When Mg8NiAg2 intermetallic (C2/m, monoclinic) is calculated with r2SCAN meta-GGA, the unscreened plasma frequency is 5.84 eV, the rms band velocity at the Fermi level is 8.41 ×10⁵ m/s, the ρ0 × λ is 12.9 ×10⁻¹⁶ Ω m², the minimum unscreened plasma frequency is 5.09 eV, the maximum Drude plasma frequency is 6.20 eV and the ρλ along the most favorable axis is 11.8 ×10⁻¹⁶ Ω m². When digallium pentatelluride (I4/m, tetragonal) is calculated with WC, the calculated minimum direct band gap is 0.706 eV. Experimentally, Ga2Te5 (I4/m) has a smallest direct gap of 1.36 eV (film, optical absorption corrected for scattering). We ran r2SCAN meta-GGA on a (10-10) slab of Sc3Ni2RhSn3 intermetallic (P-62m, hexagonal) (outermost layer Sn, subsurface Ni and, on the other side, outermost layer ScRhSn, subsurface Sn) and found that its mean surface energy γ is 1.50 J m-2 and its average of the principal surface stresses (mean of both faces, tension positive) is 1.3 N/m. We ran r2SCAN meta-GGA on the calcium titanium oxide Ca3Ti2O7 (Cmc2_1, orthorhombic) and found that its spontaneous polarization is 16.5 μC cm⁻², its barrier height for polarisation switching, upper bound is 9.0 meV/atom, its potential-well depth of the polar phase (upper limit) is 9.0 meV/atom, its upper bound on the ideal switching field is 11.3 MV/cm and its E_nonpolar − E_polar is 9.0 meV/atom. In experiments on it, the spontaneous polarisation is 8 μC/cm² (Ruddlesden-Popper).